Calculated properties

At the r²SCAN level, BaAu (Pm-3m, cubic) shows a volume per atom of 31.7 Å^3/atom. In experiments on BaAu (Pnma), the volume is 32.83 Å³/atom (diffraction).
According to r2SCANh, BaGaAlSe4 (P4/nbm, tetragonal) (+1.5% (001) biaxial strain) has a computed band gap Eg of 3.01 eV.
At the r2SCAN with HSE06 band edges level, a B vacancy in Sr6YAl(BO3)6 (R-3, rhombohedral) shows an emission bandwidth at 300 K for electron capture by a center of charge -2 of 0.72 eV.
At the PET-MAD-S 1.6 (machine-learned potential) level, AgGaSe2O8 (C2/m, monoclinic) shows a volume per atom of 13.3 Å^3/atom.